DFT results

crystal & space group & case & theory & result & experimental value \\
\hline
LiY$_{2}$TlO & P4/mmm & (101) surface & r2SCAN & specific surface energy 1.26 J/m^2 & - \\
potassium peroxide & Cmce & - & r²SCANh & a-axis length 6.670 Å; b lattice parameter 6.950 Å; c 6.444 Å & a = 6.736, b = 7.001, c = 6.479 Å (diffraction, on the paper's own axes) \\
CsSb(SO$_{4}$)$_{2}$ & P2$_{1}$2$_{1}$2$_{1}$ & - & r2SCAN & band gap pressure coefficient -53.3 meV/GPa; computed volumetric deformation potential of the energy gap 1.05 eV; computed volume deformation potential of the minimum direct band gap 0.98 eV; bulk modulus 19.7 GPa & - \\
Ba2LaZnSe5 & Cmc21 & - & r²SCAN+rVV10 & hole effective mass along the b axis 0.74 m0; hole effective mass along [001] 3.5 m0; hole eff. mass (a direction) 4.5 m0 & - \\